First-principles data

| Compound | Symmetry | Functional | Remark | Volume [Å³/atom] | experiment |
|---|---|---|---|---|---|
| Co3AgNi4 | No. 123 | MACE-MPA-0 (machine-learned potential) | - | 11.8 | - |
| C4H8ClF2NO2 | P21/c | r2SCAN+rVV10 | - | 9.0 | volume 9.47 Å³/atom (223 K, diffraction) |
| WAl12 | No. 143 | r2SCAN meta-GGA | - | 15.7 | - |
| tetragonal CsAuI3 perovskite | - | HSE06 hybrid DFT | - | 44.6 | volume 41.49 Å³/atom (297 K, diffraction) |
| ordered Cs0.5K0.5BaSb | No. 187 | r2SCAN meta-GGA | - | 40.9 | - |
| ordered Cd0.8Zn0.2S0.8Se0.2 | No. 160 | Stillinger-Weber (force field) | - | 24.4 | - |
| L12 Ni3Ge | No. 221 | r2SCAN meta-GGA | - | 11.0 | - |
| NbPt2Ag | No. 123 | GGA-PBEsol | - | 16.1 | - |
| BaRh3Zn2 | P6/mmm | HSE06 hybrid DFT | - | 18.1 | - |
| ordered Ge0.6Sn0.4Se0.4Te0.6 | No. 12 | DFT-LDA | - | 25.6 | - |
| K2MgSnS4 | No. 121 | GAM | - | 26.5 | - |
| LiGaS2 | No. 115 | PBEsol+D3(BJ) | - | 19.2 | LiGaS2 (Pna21): volume 19.90 Å³/atom (diffraction) |
| LiAg2NbSe4 | No. 111 | DFT-LDA | - | 26.8 | - |
| B3AlNP3 | No. 38 | GFN1-xTB (tight binding) | - | 12.2 | - |
| RbTlTeSe4 | No. 8 | r2SCAN meta-GGA | - | 31.7 | - |
| ordered CdPb4Se1.5S0.5Te3 | No. 6 | r2SCAN meta-GGA | doubtful: the cells may differ in a second way, such as a distortion that only some of them made, so their differences needn't come from the stated change | 34.5 | - |
| CaSc2Zr3N6 | No. 12 | r2SCAN meta-GGA | - | 12.2 | - |
| PtIr2Te6 | No. 12 | r2SCAN+rVV10 | - | 24.6 | - |
| Ge3MoN3 | No. 2 | r2SCAN meta-GGA | - | 13.8 | - |
| RbNaCdO2 | No. 15 | r2SCAN meta-GGA | - | 18.1 | - |
| Cs2NaPuF6 | No. 225 | r2SCAN meta-GGA | - | 19.4 | - |
| CsLiOsCl6 | No. 149 | r2SCAN+rVV10 | - | 29.7 | - |
| awaruite (Ni3Fe) | - | HSE12s | - | 11.5 | volume 11.14 Å³/atom (diffraction) |
| Ti2PtNiGe2 | No. 115 | optB88-vdW | - | 16.5 | - |
| Ca2RuAu3O6 | No. 12 | r2SCAN meta-GGA | - | 15.0 | - |
| CrTeI | P21/m | r2SCAN+rVV10 | - | 29.7 | - |
| Sr2Ag4Ga3Sn | No. 115 | r2SCAN meta-GGA | - | 22.7 | - |
| Y8Mg | No. 69 | r2SCAN meta-GGA | - | 32.6 | - |
| MoCo2Ni | No. 139 | r2SCAN meta-GGA | - | 12.0 | - |
| Ca3Mg3La4 | No. 10 | GGA-PBEsol | doubtful: the cells may differ in a second way, such as a distortion that only some of them made, so their differences needn't come from the stated change | 32.1 | - |
| Hf2Ge | No. 140 | HISS | - | 19.2 | - |
| Na2ReBr6 | No. 148 | r2SCAN+rVV10 | - | 28.4 | - |